Calculated properties

1. hexagonal InBi in P-6m2, no. 187: PET-OMAD-S (machine-learned potential) (remark: doubtful: it relaxed to a cell whose proportions differ from the given one's by over 8%) mean atomic volume 28.4 Å³ per atom [experiment: InBi (P4/nmm): volume 29.88 Å³/atom (diffraction)]
2. monoclinic SbS2(001) slab in C2/m, no. 12, terminated by Sb over S: r2SCAN+rVV10 cleavage energy Ecl 32.7 meV Å⁻², direction-averaged surface stress (tensile positive) 0.1 N/m
3. triclinic ordered HfPtZn0.75Hg0.25 in P-1, no. 2: DFT-PBEsol density of electronic states g(E) within roughly 0.4 eV on either side of the Fermi level 0.417 states/eV per atom, Voigt–Reuss–Hill shear modulus 58.72 GPa, E_Hill 158.2 GPa, largest normal-mode wavenumber at the simulation cell's Brillouin-zone center 215.9 cm^-1, Hill-averaged Poisson ratio 0.347, longitudinal acoustic velocity (polycrystalline average) 4.062 km s⁻¹
4. amorphous Sb25Ag7Ge7Se61: r2SCAN+rVV10 (remark: a learned potential made the glass) mean Z*_Ag 1.01 e, mean Z*_Ge 2.59 e, mean Z*_Sb 3.22 e, mean Z*_Se -1.74 e
5. cubic CoCl2 in I-43m, no. 217: r2SCAN+U+rVV10 ΔEf -0.95 eV/atom [experiment: CoCl2 (CdCl2 type, R-3m): formation enthalpy -325.5 kJ/mol]
6. Ti6MnRu5 in Immm: DFT-r2SCAN average Bader volume of Ti 9.2 Å³, average Bader volume of Mn 15.3 Å³, average Bader volume of Ru 19.9 Å³
7. Ga2TiO5 in P21: DFT-r2SCAN ΔEf -2.51 eV/atom
8. chalcopyrite CuAlSe2 in I-42d: r2SCAN+rVV10 density ρ 4.83 g cm⁻³, E_compound − E_competing phases -35 meV per atom, cohesive energy of the solid 4.06 eV/atom [experiment: density 4.7 g/cm³ (chalcopyrite)]